crystal  symmetry  case  method  remark  result  experimental value
Ti$_{3}$CO  R3m, #160  -  DFT-r2SCAN  -  magnetization M 0.00 μB per atom  -
Cs$_{2}$PaF$_{7}$  Pmmn, #59  -  DFT-r2SCAN  -  formation enthalpy -3.74 eV/atom  -
MgF$_{2}$ (magnesium fluoride)  I4$_{1}$/amd, #141  -  r2SCAN+rVV10  without LO-TO splitting  top zone-centre optical mode 541 cm-1  MgF2 (P42/mnm): highest zone-centre phonon 515 cm⁻¹ (polarized Raman scattering at room temperature)
AlN (aluminum nitride)  -  under an applied pressure of 5 GPa  GW (G₀W₀@PBE)  -  calculated bandgap 5.88 eV  AlN (2H, P63mc) at ambient pressure: band gap 6.2 eV (direct)
Hg$_{2}$O (mercury(I) oxide)  C2/c, #15  -  r2SCAN+rVV10  -  magnetization M 0.00 μB per atom  -
SrMgZnP$_{2}$  P3m1, #156  -  r2SCAN+rVV10  -  mean atomic volume 21.6 Å³ per atom  -
BaMnVF$_{6}$  F-43m, #216  -  DFT-PBE  -  calculated bandgap 1.26 eV  -
CoAuAl$_{2}$  Fm-3m, #225  -  PET-OMat-S (machine-learned potential)  -  softest optical mode frequency at q = 0 (negative if unstable) 98.80 cm-1  -
TiVAs2  P-3m1  -  DFT-r2SCAN  -  mean atomic volume 17.3 Å³ per atom  -
Zr3Al  Pm-3m  -  DFT-r2SCAN  -  e-ph coupling constant 0.445; electron mean free path λ (300 K) 4.329 nm  -
Ge3Si2C  P3m1  +1% biaxial strain in the (11-20) plane  DFT-PBEsol  -  calculated bandgap 0.00 eV  -
LaY$_{2}$Ge$_{6}$  P4$_{2}$/nmc, #137  -  DFT-r2SCAN  -  mean atomic volume 22.2 Å³ per atom  -
ordered Na$_{0.75}$Li$_{0.25}$Br  Pm-3m, #221  -  PBE+D3(BJ)  -  formation enthalpy -1.88 eV/atom  -
cubic SrF2  Fm-3m  at 3 GPa  MS2  -  mean atomic volume 15.7 Å³ per atom  SrF2 (Fm-3m) at ambient pressure: volume 15.54 Å³/atom (diffraction)
Li2AlZn  F-43m  1 + 1 superlattice  PET-MAD-S 1.6 (machine-learned potential)  -  formation enthalpy -0.24 eV/atom  -
YPd$_{5}$Al$_{2}$  I4/mmm, #139  -  DFT-r2SCAN  -  minimum over directions of the r2SCAN phonon-limited resistivity ρ at room temperature 8.03 micro-ohm cm  -
NiAl$_{3}$ (nickel trialuminide)  P-6m2, #187  in the unit cell of AgAl$_{3}$  DFT-r2SCAN  doubtful  density of states within about 0.2 eV of the Fermi energy 0.532 states/eV per atom; average electron speed at the Fermi level 6.130 10⁵ m/s  -
TaRuAs  F-43m, #216  -  DFT-PBEsol  -  total (electronic + ionic) dielectric constant 31.0  -
RbCo$_{2}$TeO$_{6}$  Ama2, #40  -  DFT-HSE06  -  calculated smallest direct gap 3.71 eV  -
CuGaBr$_{4}$  P-42c, #112  -  r2SCAN+rVV10  -  mean atomic volume 27.9 Å³ per atom  -
Cs$_{2}$Mo$_{3}$Te$_{3}$  P-6m2, #187  -  DFT-PBEsol  -  calculated bandgap 0.00 eV  -
In$_{2}$GaSe$_{3}$  P1, #1  2D sheet, 2 ML  PET-MAD-S 1.6+D3(BJ) (machine-learned potential)  -  cleaving energy 0.31 J m-2  -
SiO$_{2}$ (silica)  Cc, #9  under an applied pressure of 9 GPa  non-SCC DFTB (tight binding)  -  mean atomic volume 11.0 Å³ per atom  SiO2 (Cc) at ambient pressure: volume 14.74 Å³/atom (diffraction)
ordered Cd$_{0.5}$Hg$_{0.5}$Se  R3m, #160  -  Stillinger-Weber (force field)  without LO-TO splitting  top zone-centre optical mode 249 cm-1  -